First-principles data

formula; space group; system; method; result; experiment
Mg2PdPt; I4/mmm; -; PBEsol, harmonic; "ratio of the lowest phonon gap's upper edge to its lower (1 if there is no gap) by PBEsol 1.58; zero-point energy by PBEsol 35.0 meV per atom; vibrational entropy at 298 K by PBEsol 128.4 J/(mol K)"; -
ThIr2BeSi; I4mm; element: Ir; PBEsol, harmonic; "ratio of the lowest phonon gap's upper edge to its lower (1 if there is no gap) by PBEsol 2.01; zero-point energy by PBEsol 44.1 meV per atom; vibrational entropy at 298 K by PBEsol 148.0 J/(mol K); mean frequency of Ir's vibrations by PBEsol 133 cm⁻¹; mean force constant of Ir by PBEsol 244 N/m; root-mean-square displacement of Ir along one axis at 0 K by PBEsol 0.0276 Å"; -
HfAuAl; P-62m; element: Au; PBEsol, harmonic; "ratio of the lowest phonon gap's upper edge to its lower (1 if there is no gap) by PBEsol 1.73; zero-point energy by PBEsol 29.4 meV per atom; vibrational entropy at 298 K by PBEsol 109.2 J/(mol K); mean frequency of Au's vibrations by PBEsol 103 cm⁻¹; mean force constant of Au by PBEsol 146 N/m; root-mean-square displacement of Au along one axis at 0 K by PBEsol 0.0307 Å"; -
tolovkite (IrSbS); P213; -; PBEsol, harmonic; "ratio of the lowest phonon gap's upper edge to its lower (1 if there is no gap) by PBEsol 1.19; zero-point energy by PBEsol 39.8 meV per atom; vibrational entropy at 298 K by PBEsol 84.3 J/(mol K)"; -
MnGeN2; P-4m2; -; PBEsol, harmonic; "ratio of the lowest phonon gap's upper edge to its lower (1 if there is no gap) by PBEsol 1.32; zero-point energy by PBEsol 73.6 meV per atom; vibrational entropy at 298 K by PBEsol 72.8 J/(mol K); harmonic heat capacity at 298 K by PBEsol 72.0 J/(mol K)"; -
PbMgO3; R3c; element: Pb; PBEsol, harmonic; "ratio of the lowest phonon gap's upper edge to its lower (1 if there is no gap) by PBEsol 1.36; zero-point energy by PBEsol 61.0 meV per atom; vibrational entropy at 298 K by PBEsol 100.0 J/(mol K); mean frequency of Pb's vibrations by PBEsol 129 cm⁻¹; mean force constant of Pb by PBEsol 299 N/m; root-mean-square displacement of Pb along one axis at 0 K by PBEsol 0.0283 Å"; -
CdZnS2; I-42d; -; PBEsol, harmonic; "ratio of the lowest phonon gap's upper edge to its lower (1 if there is no gap) by PBEsol 1.35; zero-point energy by PBEsol 35.9 meV per atom; vibrational entropy at 298 K by PBEsol 131.2 J/(mol K)"; -
lutetium phosphate (LuPO4); Cmcm; -; PBEsol, harmonic; "ratio of the lowest phonon gap's upper edge to its lower (1 if there is no gap) by PBEsol 1.08; zero-point energy by PBEsol 86.4 meV per atom; vibrational entropy at 298 K by PBEsol 105.6 J/(mol K); harmonic heat capacity at 298 K by PBEsol 100.8 J/(mol K)"; LuPO4 (I41/amd): standard entropy = 99.72 J/(mol K) (298.15 K, adiabatic calorimetry), heat capacity = 99.72 J/(mol K) (298.15 K, fit to adiabatic and drop calorimetry)
MgIr2Al; Fm-3m; element: Ir; PBEsol, harmonic; "ratio of the lowest phonon gap's upper edge to its lower (1 if there is no gap) by PBEsol 1.92; zero-point energy by PBEsol 41.9 meV per atom; vibrational entropy at 298 K by PBEsol 111.6 J/(mol K); harmonic heat capacity at 298 K by PBEsol 88.8 J/(mol K); mean frequency of Ir's vibrations by PBEsol 127 cm⁻¹; root-mean-square displacement of Ir along one axis at 298 K by PBEsol 0.058 Å"; -
SrAu2Si2; I4/mmm; element: Au; PBEsol, harmonic; "ratio of the lowest phonon gap's upper edge to its lower (1 if there is no gap) by PBEsol 1.66; zero-point energy by PBEsol 28.3 meV per atom; vibrational entropy at 298 K by PBEsol 192.5 J/(mol K); mean frequency of Au's vibrations by PBEsol 83 cm⁻¹; mean force constant of Au by PBEsol 112 N/m; root-mean-square displacement of Au along one axis at 0 K by PBEsol 0.0364 Å"; -
RbCu2As4; Cmce; element: Rb; PBEsol, harmonic; "ratio of the lowest phonon gap's upper edge to its lower (1 if there is no gap) by PBEsol 1.05; zero-point energy by PBEsol 25.9 meV per atom; vibrational entropy at 298 K by PBEsol 275.8 J/(mol K); harmonic heat capacity at 298 K by PBEsol 166.6 J/(mol K); mean frequency of Rb's vibrations by PBEsol 64 cm⁻¹; root-mean-square displacement of Rb along one axis at 298 K by PBEsol 0.163 Å"; -
cubic rubidium hexafluorotitanate (Rb2TiF6); Fm-3m; -; PBEsol, harmonic; "ratio of the lowest phonon gap's upper edge to its lower (1 if there is no gap) by PBEsol 1.14; zero-point energy by PBEsol 42.0 meV per atom; vibrational entropy at 298 K by PBEsol 319.5 J/(mol K); harmonic heat capacity at 298 K by PBEsol 194.4 J/(mol K); frequency of the octahedra's tilt by PBEsol (negative if imaginary) 19 cm⁻¹"; -
Li2FeIO6; R-3; -; PBEsol, harmonic; "ratio of the lowest phonon gap's upper edge to its lower (1 if there is no gap) by PBEsol 1.08; zero-point energy by PBEsol 66.2 meV per atom; vibrational entropy at 298 K by PBEsol 180 J/(mol K)"; -
cubic perovskite BaNbO3; Pm-3m; element: O; PBEsol, harmonic; "ratio of the lowest phonon gap's upper edge to its lower (1 if there is no gap) by PBEsol 1.11; zero-point energy by PBEsol 57.6 meV per atom; vibrational entropy at 298 K by PBEsol 110.5 J/(mol K); harmonic heat capacity at 298 K by PBEsol 101.0 J/(mol K); mean frequency of O's vibrations by PBEsol 400 cm⁻¹; root-mean-square displacement of O along one axis at 298 K by PBEsol 0.075 Å"; -
MgGa2; P63/mmc; at: M; PBEsol, harmonic; "ratio of the lowest phonon gap's upper edge to its lower (1 if there is no gap) by PBEsol 1; zero-point energy by PBEsol 27.0 meV per atom; vibrational entropy at 298 K by PBEsol 111.3 J/(mol K); lowest phonon at M (negative if imaginary) by PBEsol 2 cm⁻¹"; -
Tl2MgSnTe4; I-42m; element: Tl; PBEsol, harmonic; "ratio of the lowest phonon gap's upper edge to its lower (1 if there is no gap) by PBEsol 1.09; zero-point energy by PBEsol 17.0 meV per atom; vibrational entropy at 298 K by PBEsol 416.8 J/(mol K); harmonic heat capacity at 298 K by PBEsol 195.2 J/(mol K); mean frequency of Tl's vibrations by PBEsol 38 cm⁻¹; root-mean-square displacement of Tl along one axis at 298 K by PBEsol 0.195 Å"; -